Simulation summary

CoAg$_{2}$Cu$_{3}$ (P$\bar{3}$m1) by GGA-PBEsol => lattice constant a 2.661 Å, lattice constant c 12.84 Å, density 9.813 g/cm³, mean distance to the nearest neighbour 2.572 Å, shortest distance between two atoms 2.483 Å
Mg$_{3}$Hg$_{4}$Se$_{2}$Te$_{5}$ (R3m) by HSE => lattice constant a 4.524 Å, lattice constant c 77.08 Å, density 6.095 g/cm³, mean distance to the nearest neighbour 2.737 Å, shortest distance from Te to its first shell of neighbours 2.776 Å, longest distance from Te to its first shell of neighbours 2.843 Å
Gd2NiAl4Si2 (I4/mmm) by GGA-PBEsol => lattice constant a 4.089 Å, lattice constant c 19.16 Å, density 5.568 g/cm³, mean distance to the nearest neighbour 2.600 Å
NaIn(TeO$_{3}$)$_{2}$ (Pbca) by optB86b-vdW => lattice constant a 8.152 Å, lattice constant b 13.675 Å, lattice constant c 10.776 Å [measured: a = 8.265, b = 13.568, c = 10.673 Å (298 K, diffraction, on the paper's own axes)]
S8Ta2VW (Imm2, #44) by r2SCAN+D3(BJ) => lattice constant a 3.250 Å, lattice constant b 24.35 Å, lattice constant c 5.635 Å, density 6.355 g/cm³, mean distance to the nearest neighbour 2.414 Å, shortest distance from W to its first shell of neighbours 2.395 Å
Mo$_{3}$Ir (Pm$\bar{3}$n), at 2.5 GPa by r²SCAN => lattice constant a 4.953 Å, density 13.12 g/cm³, mean distance to the nearest neighbour 2.550 Å, shortest distance from Ir to its first shell of neighbours 2.769 Å, longest distance from Ir to its first shell of neighbours 2.769 Å, change in volume -0.820 % [measured: Mo3Ir (Pm-3n) at ambient pressure: a = 4.97 Å (experimental value quoted from ICSD 600761)]
Hf$_{3}$Nb$_{4}$C$_{2}$N$_{5}$ (P1), P$_\text{N}$ (site 3 of 5), 1 in 10 by r²SCAN => lattice constant a 3.196 Å, lattice constant b 7.188 Å, lattice constant c 7.974 Å, mean distance from the doped site to its 6 nearest neighbours 2.435 Å, change in volume per atom 4.000 %
LaAuSb$_{2}$ (P4/nmm) by revPBE => lattice constant a 4.507 Å, lattice constant c 10.690 Å [measured: a = 4.436, c = 10.432 Å (diffraction)]